Calculated properties

Task: estimate the r²SCAN result for Ta3Fe6ZnGeSb (Imm2, No. 44).
Answer: largest site-resolved magnetic moment 1.83 μB, saturation magnetization 0.00 T, magnitude of the spin polarisation of the Fermi-level density of states 0.00 % and energy of the lowest non-ferromagnetic order relative to the ferromagnetic state -175 meV per magnetic atom

Task: estimate the r²SCAN result for Tm2FeAl3 (P63/mmc, No. 194) (remark: 4f moments left out).
Answer: largest site-resolved magnetic moment 2.67 μB, saturation magnetization 0.00 T, magnitude of the spin polarisation of the Fermi-level density of states 0.00 % and energy of the lowest non-ferromagnetic order relative to the ferromagnetic state -64 meV per magnetic atom

Q: What does r²SCAN give for Ba2SnIrO6 (Fm-3m, No. 225)?
A: The largest site-resolved magnetic moment is 0.44 μB, the saturation magnetization is 0.09 T, the magnitude of the spin polarisation of the Fermi-level density of states is 99 % and the energy of the lowest non-ferromagnetic order relative to the ferromagnetic state is 26 meV per magnetic atom.

Q: What does r²SCAN+U+rVV10 give for NaMnVO4 (Pnma)?
A: The largest site-resolved magnetic moment is 4.12 μB, the saturation magnetization is 0.00 T and the energy of the lowest non-ferromagnetic order relative to the ferromagnetic state is -5 meV per magnetic atom.

Task: estimate the r²SCAN result for Gd10Lu3Sc3O24 (R3, No. 146) (remark: the magnetic order is undecided).
Answer: largest site-resolved magnetic moment 6.85 μB, saturation magnetization 0.28 T and energy of the lowest non-ferromagnetic order relative to the ferromagnetic state -4 meV per magnetic atom

Task: estimate the r²SCAN result for Ba2Fe3IrAs4 (P4/nmm, No. 129).
Answer: largest site-resolved magnetic moment 2.91 μB, saturation magnetization 0.00 T, magnitude of the spin polarisation of the Fermi-level density of states 0.00 % and energy of the lowest non-ferromagnetic order relative to the ferromagnetic state -255 meV per magnetic atom

Q: What does r²SCAN+U give for CoIBr (Cc, No. 9)?
A: The largest site-resolved magnetic moment is 2.57 μB, the saturation magnetization is 0.00 T and the energy of the lowest non-ferromagnetic order relative to the ferromagnetic state is -27 meV per magnetic atom.

Q: What does HSE06 give for Cs4MnFe3O8 (P1) (remark: the magnetic order is undecided)?
A: The largest site-resolved magnetic moment is 3.70 μB, the saturation magnetization is 0.04 T and the energy of the lowest non-ferromagnetic order relative to the ferromagnetic state is -203 meV per magnetic atom.

Task: estimate the r²SCAN result for W2Co5Ni (Amm2, No. 38).
Answer: largest site-resolved magnetic moment 1.22 μB, saturation magnetization 0.00 T, magnitude of the spin polarisation of the Fermi-level density of states 0.00 % and energy of the lowest non-ferromagnetic order relative to the ferromagnetic state -41.2 meV per magnetic atom

Q: What does r²SCAN+rVV10 give for CoGa2VTe6 (P2/m, No. 10) (remark: the magnetic order is undecided)?
A: The largest site-resolved magnetic moment is 2.27 μB, the saturation magnetization is 0.00 T, the magnitude of the spin polarisation of the Fermi-level density of states is 0.00 % and the energy of the lowest non-ferromagnetic order relative to the ferromagnetic state is -1 meV per magnetic atom.

Task: estimate the r²SCAN result for TcAl2 (I4/mmm).
Answer: largest site-resolved magnetic moment 0.51 μB, saturation magnetization 0.22 T, magnitude of the spin polarisation of the Fermi-level density of states 50 % and energy of the lowest non-ferromagnetic order relative to the ferromagnetic state 4 meV per magnetic atom

Task: estimate the r²SCAN+U result for MnTiO4 (Pmc21).
Answer: largest site-resolved magnetic moment 2.66 μB, saturation magnetization 0.54 T and energy of the lowest non-ferromagnetic order relative to the ferromagnetic state 1 meV per magnetic atom

Q: What does r²SCAN give for Ti4Mn5Al (P4/m, No. 83)?
A: The largest site-resolved magnetic moment is 3.03 μB, the saturation magnetization is 0.69 T, the magnitude of the spin polarisation of the Fermi-level density of states is 36 % and the energy of the lowest non-ferromagnetic order relative to the ferromagnetic state is 55 meV per magnetic atom.

Q: What does r²SCAN give for AcCrGe3 (P63/mmc, No. 194)?
A: The largest site-resolved magnetic moment is 3.01 μB, the saturation magnetization is 0.00 T, the magnitude of the spin polarisation of the Fermi-level density of states is 0.00 % and the energy of the lowest non-ferromagnetic order relative to the ferromagnetic state is -56 meV per magnetic atom.

Q: What does r²SCAN+U give for La2NiO4 (Cmce, No. 64)?
A: The largest site-resolved magnetic moment is 1.61 μB, the saturation magnetization is 0.00 T and the energy of the lowest non-ferromagnetic order relative to the ferromagnetic state is -120 meV per magnetic atom.
In experiments on it, the ordered moment is 1.7 μB (for Ni, roughly, by neutron diffraction).

Task: estimate the r²SCAN result for Co3B (I-4).
Answer: largest site-resolved magnetic moment 1.77 μB, saturation magnetization 1.43 T, magnitude of the spin polarisation of the Fermi-level density of states 61 % and energy of the lowest non-ferromagnetic order relative to the ferromagnetic state 80 meV per magnetic atom
Measurements on Co3B (Fe3C type, Pnma) find a saturation moment per atom of 0.833 μB. Measurements on Co3B (Pnma) find an ordered moment of 1.116 μB (for Co, saturation magnetization).

Q: What does r²SCAN give for CoNi2 (Immm, No. 71)?
A: The largest site-resolved magnetic moment is 2.03 μB, the saturation magnetization is 1.20 T, the magnitude of the spin polarisation of the Fermi-level density of states is 64 % and the energy of the lowest non-ferromagnetic order relative to the ferromagnetic state is 91 meV per magnetic atom.